DFT results

- K1 Li6 O6 Rh1 [R3̄m, no. 166]: r²SCAN interband contribution to ε2 at 0.5 eV 1.8, interband contribution to ε2 at 0.75 eV 0.00, interband contribution to ε2 at 1 eV 0.03, interband contribution to ε2 at 1.25 eV 0.41, interband contribution to ε2 at 1.5 eV 2.3, interband contribution to ε2 at 2 eV 4.9
- amorphous Sb42Se58: r²SCAN+rVV10 (remark: a learned potential made the glass) mean Z*_Sb 3.03 e, mean Z*_Se -2.19 e
- NaZnInCl6 [P-31c]: r²SCAN+rVV10 shortest Zn–Cl distance 2.46 Å, shortest In–Cl distance 2.52 Å, shortest Na–Cl distance 2.79 Å
- Au1 C1 Ni1 Sc2 [P4/mmm, no. 123]: r²SCAN shortest Ni–C distance 1.84 Å, shortest Sc–C distance 2.28 Å, shortest Sc–Au distance 2.93 Å
- Y6Pd13Al4 [Im-3m]: r²SCAN unscreened free-carrier plasma energy ħω_p 2.92 eV, lowest plasmon frequency 11.99 eV, Q_LSP (−ε′/ε″) at 633 nm 0.31, αs (opaque sample) 40 %, T_lum (film thickness 10 nm) 34 %, average interband ε₂ between 800 and 2500 nm 45
- Cr2 Te3 V1 [P6₃/mcm, no. 193]: r²SCAN+rVV10 magnetic moment per atom 1.33 Bohr magnetons per atom
- In1 Pd3 Sb4 Sr2 [P4̄m2, no. 115]: r²SCAN+rVV10 mean atoms-in-molecules (AIM) charge on Sr 1.43 e, mean atoms-in-molecules (AIM) charge on Pd -0.69 e, mean atoms-in-molecules (AIM) charge on In 0.41 e, mean atoms-in-molecules (AIM) charge on Sb -0.30 e
- Cu1 Ga1 I4 [I4̄, no. 82], at 1 GPa: r²SCAN+SOC mean atomic volume 34.9 A^3/atom; vs experiment: Cu1 Ga1 I4 (I-4) at ambient pressure: volume 35.91 Å³/atom (diffraction)